InGaBP3 in Cm by r2SCAN (remark: doubtful) -> mean electron effective mass 0.36 electron masses
monoclinic ZrO2, V_Zr-mediated Sn_Zr diffusion, q = -4 by HSE06 (remark: this method missed its lab check) -> migration barrier (along [0 0 1]) 2.43 eV
Ta3Cr3C in Fd-3m, (111) surface, ending in 3 Ta over CrC3 by r2SCAN -> work function 4.2 eV
vacancy-ordered double perovskite Rb2PdBr6(111) slab, terminated by RbBr3 over Pd by r2SCAN+rVV10 -> outer atoms move out from slab middle (Br) 0.01 Å, outer atoms move out from slab middle (Rb) -0.18 Å
hexagonal Al3BC3 in P63cm, antisite C on the Al sublattice (C_Al), on the 4b lattice site, (x, y, z) = (1/3, 2/3, 0.03) by r2SCAN with HSE06 band edges -> emission width at 300 K (hole capture at charge 0) 0.41 eV
monoclinic Cs2NaCo(CN)6 in P21/c by r2SCAN -> elastic constant (C46) 0.4 GPa
orthorhombic Ga4SnS7 in Pmn21 by r2SCAN -> energy above hull 11 meV/atom, cohesive energy 3.71 eV/atom, density 3.62 g/cm³, formation energy with spin-orbit coupling -0.763 eV/atom [experimental value: Ga4SnS7 (monoclinic, Pc): density = 3.757 g/cm³ (calculated from X-ray cell)]
hexagonal YRh2Zn3 in P6/mmm by HSE06 -> volume 17 Å³ per atom
Mn2Cu2Al3 in Cmmm by r2SCAN -> field gradient Vzz (Mn) 5.62 ×10²¹ V/m², field gradient's asymmetry (Mn) 0.06, quadrupole coupling size (Mn) 44.8 MHz, highest NQR line (Mn) 13.4 MHz, field gradient Vzz (Cu) 2.45 ×10²¹ V/m², field gradient's asymmetry (Cu) 0.12
tetragonal MoNi9In2 in P4/mmm by r2SCAN -> unscreened plasma energy of free electrons 2.19 eV, least unscreened plasma energy over polarisations 1.53 eV, lowest plasmon 14.18 eV, plasmonic quality −ε1/ε2 at 633 nm 0.25, sunlight absorbed by an opaque piece 33 %, daylight through a 10 nm film 16 %
tetragonal Fe3Pt in I4/mmm by r2SCAN -> states at Fermi level with spin-orbit coupling 0.68 per eV per atom, cohesive energy with spin-orbit coupling 4.89 eV/atom
hexagonal LaRh3Pt2 in P6/mmm by r2SCAN -> plasma frequency 4.79 eV, rms Fermi velocity 4.62 ×10⁵ m/s, resistivity times mean free path 10.7 ×10⁻¹⁶ Ω m², lowest plasma frequency 4.47 eV, highest plasma frequency 5.38 eV, resistivity times mean free path along best axis 8.68 ×10⁻¹⁶ Ω m²
monoclinic NaCo(SO4)F·2H2O in P21/m by r2SCAN+U -> volume 10 Å³ per atom [experimental value: volume = 9.90 Å³/atom (298 K, diffraction)]
Ag4TiSe4 in I-42m by r2SCAN+rVV10 shifted to the HSE06 gap -> refractive index at long wavelengths 2.76, electronic permittivity 7.59, refractive index at 589 nm 3.20, birefringence at long wavelengths 0.044, birefringence at 589 nm 0.012, onset of direct absorption at 1 per μm 2.43 eV
tetragonal La5Ni2Ag in I4/mcm by r2SCAN -> mean Bader basin volume (La) 27.5 Å³, mean Bader basin volume (Ni) 24.0 Å³, mean Bader basin volume (Ag) 34.6 Å³
tetragonal SrLa2Se4 in I-42d by r2SCAN+rVV10 -> elastic constant (C11) 121 GPa, elastic constant (C12) 30.7 GPa, elastic constant (C13) 32.9 GPa, elastic constant (C33) 120 GPa, elastic constant (C44) 30.2 GPa, elastic constant (C66) 26.4 GPa
rhombohedral Rb4HgSb2 in R-3m by PBEsol (remark: doubtful) -> mean electronic relative permittivity 5.529, long-wavelength refractive index (mean over directions) 2.351
orthorhombic Sr2MgBiSb in Cmc21, Li incorporated on the Mg sublattice (Li_Mg), optimal growth conditions for forming the defect by r2SCAN+rVV10 with HSE06 band edges -> formation energy with Fermi level in mid gap 0.20 eV
monoclinic PdCu2Au6 in C2/m by r2SCAN -> quadrupole coupling size (Cu) 4.40 MHz, highest NQR line (Cu) 2.22 MHz
monoclinic V2Si2O7 in C2/m, Ga incorporated on the Si sublattice (Ga_Si), 1/6 substitution by HSE06 -> calculated gap between filled and empty levels 0.608 eV, net spin moment of the cell 11 μB, largest spin moment on one atom 1.655 μB
hexagonal Ti3Nb in P63/mmc by r2SCAN -> mean Bader charge (Ti) 0.55 e, mean Bader charge (Nb) -1.64 e
orthorhombic TaWO4 in Cmmm by r2SCAN+U -> largest spin moment within a sphere 1.46 μB
rhombohedral Yb2FeAl3 in R-3m by r2SCAN -> plasma frequency 3.10 eV, rms Fermi velocity 3.10 ×10⁵ m/s, resistivity times mean free path 17.8 ×10⁻¹⁶ Ω m², lowest plasma frequency 3.10 eV, highest plasma frequency 3.12 eV, resistivity times mean free path along best axis 17.5 ×10⁻¹⁶ Ω m²
orthorhombic La2WO6 in Pbca by r2SCAN -> energy above hull 12 meV/atom, cohesive energy 6.92 eV/atom, density 7.10 g/cm³, formation energy with spin-orbit coupling -3.257 eV/atom [experimental value: La2WO6 (phase not stated): formation enthalpy = -2807 kJ/mol]